formula & space group & case & functional & remark & result & observed \\
\hline
Mn3BiSb2 & Cmcm & - & r2SCAN & - & theoretical bandgap 0.00 eV & - \\
Zr2AgAl3 & P63/mmc & - & r2SCAN & - & net magnetization 0.23 Bohr magnetons per atom & - \\
Au2CuAl & I-4m2 & - & AM05 & - & theoretical bandgap 0.00 eV & - \\
Sn4S7Se & Cm & sheet, 1 layer & PBE+D3(BJ) & - & energy of cleavage 0.33 J/m^2 & - \\
Pb(HCO2)(OH) & P-1 & - & r2SCAN & - & cell volume per atom 12.6 A^3/atom & - \\
hcp Y & - & ε_biax = +1% in the (0001) plane & AM05 & - & theoretical bandgap 0.00 eV & unstrained Y (α, P63/mmc): band gap 0 eV (a metal, no gap) \\
Nb2RuCu & I4/mmm & - & PBEsol & without LO-TO splitting & top zone-centre optical mode 253 1/cm & - \\
CaMnO3 & Pm-3m & - & r2SCAN+U & - & net magnetization 0.00 Bohr magnetons per atom & - \\
Na & Im-3m & - & PBE & - & cell volume per atom 37.5 A^3/atom & volume 37.71 Å³/atom (5 K, diffraction) \\
4H-CdBr2 & - & - & r2SCAN+rVV10 & - & formation energy per atom -1.05 eV atom⁻¹ & CdBr2 (C19, R-3m): formation enthalpy -314.3 kJ/mol, or -1.086 eV/atom (298 K) \\
HfSiC2 & P-4m2 & - & r2SCAN & - & cell volume per atom 13.0 A^3/atom & - \\
Ca3ScSb3 & R3c & - & r2SCAN+rVV10 & - & net magnetization 0.00 Bohr magnetons per atom & - \\
gamma TiAl & - & at 2 gigapascals & PET-OMat-S (machine-learned potential) & - & lowest zone-center optical phonon frequency (negative if imaginary) 267.7 1/cm & - \\
B1 HfN & - & - & PBEsol & - & a-axis lattice constant 4.501 angstrom; density ρ 14.02 g/cc; mean distance to the closest neighbouring atom 2.251 angstrom; minimum first-shell coordination distance d_min of N 2.251 angstrom; first-shell N bond distance (max.) 2.251 angstrom & a = 4.52 Å (fcc), density 13.8 g/cm³ \\
LiZnGe & P63mc & - & LDA & - & electronic DOS in a window of about ±0.2 eV centered on the Fermi energy 0.309 states/eV per atom & - \\
Na2SnTeO6 & P21/c & - & G0W0 from r2SCAN (with r2SCAN's spin-orbit coupling added) & - & minimum vertical band gap from one-shot GW with spin-orbit coupling 3.67 eV; theoretical difference between the direct and fundamental band gaps (G0W0+SOC) 0.00 eV & - \\